Calculated properties

rhombohedral CaTiO3 (calcium titanium oxide) in R-3c, No. 167; r²SCAN (remark: has imaginary modes; without LO-TO splitting); ω_max(Γ) 835 cm-1
Cd3ZnSe3Te in Pm; PET-OMat-S (machine-learned potential) (remark: without LO-TO splitting); ω_max(Γ) 195 cm-1
monoclinic Sc4S4TeSe in C2/m, No. 12; HSE (remark: without LO-TO splitting); ω_max(Γ) 340 cm-1
B19 MoIr in Pmma, -2% uniaxial strain along [001]; HSE (remark: without LO-TO splitting); ω_max(Γ) 241 cm-1
monoclinic La3Si2O8Cl in C2/c, No. 15; r²SCAN (remark: without LO-TO splitting); ω_max(Γ) 1018 cm-1
Al2MgO4 spinel in Fd-3m, No. 227; SCAN (remark: without LO-TO splitting); ω_max(Γ) 780 cm-1 [observed: highest zone-centre phonon = 768 cm⁻¹ (cubic spinel, single crystal, confocal Raman)]
monoclinic ScLiP2O7 in P2_1, No. 4; r²SCAN (remark: without LO-TO splitting); ω_max(Γ) 1215 cm-1
tetragonal Ta-Au compound TaAu in P4/nmm, No. 129, ε = +2.4% along [100], all other strain components zero; r²SCAN (remark: without LO-TO splitting); ω_max(Γ) 176 cm-1